Simulation summary

CsNaPuCl6 in P-31c | r²SCAN+rVV10 shifted to the HSE06 gap | refractive index at 589 nm (across c): 1.66 | refractive index at 589 nm (along c): 1.64
Nb3AuGa in P213 | r2SCAN | mean Bader basin volume (Nb): 16.7 Å³ | mean Bader basin volume (Au): 20.9 Å³ | mean Bader basin volume (Ga): 14.4 Å³
CeRhAs in Pnma | BLYP | lattice constant a: 7.945 Å | lattice constant b: 4.565 Å | lattice constant c: 7.236 Å [experimental value: a = 7.535, b = 4.308, c = 7.365 Å (on the paper's own axes)]
RbHgF5 in C2/m | r2SCAN (remark: without LO-TO splitting) | highest zone-center phonon: 607 cm-1